Computed values

* CsScBr4 (P21/c), temperature: 300: Boltzmann equation in r2SCAN isotropic average of the lattice thermal conductivity at 300 K at the r2SCAN level 0.28 W m⁻¹ K⁻¹, minimum over directions of the lattice thermal conductivity κ_l at 300 K from r2SCAN Boltzmann transport 0.14 W m⁻¹ K⁻¹, r2SCAN Boltzmann-transport lattice thermal conductivity anisotropy (highest/lowest direction) at 300 K 3.06, mean phonon Γ/ω at 300 K (r2SCAN BTE) 7.22 %, relative coherence contribution to the lattice thermal conductivity at 300 K (BTE, r2SCAN) 45.50 %
* LiAlO2 (lithium metaaluminate) (I-42d), temperature: 300: Boltzmann equation in r2SCAN isotropic average of the lattice thermal conductivity at 300 K at the r2SCAN level 30.1 W m⁻¹ K⁻¹, minimum over directions of the lattice thermal conductivity κ_l at 300 K from r2SCAN Boltzmann transport 26.32 W m⁻¹ K⁻¹, r2SCAN Boltzmann-transport lattice thermal conductivity anisotropy (highest/lowest direction) at 300 K 1.43, mean phonon Γ/ω at 300 K (r2SCAN BTE) 0.70 %, relative coherence contribution to the lattice thermal conductivity at 300 K (BTE, r2SCAN) 2.00 % [measured: LiAlO2 (P41212): thermal conductivity 13.5 W/(m K) (300 K, experimental value quoted from Ortiz et al.)]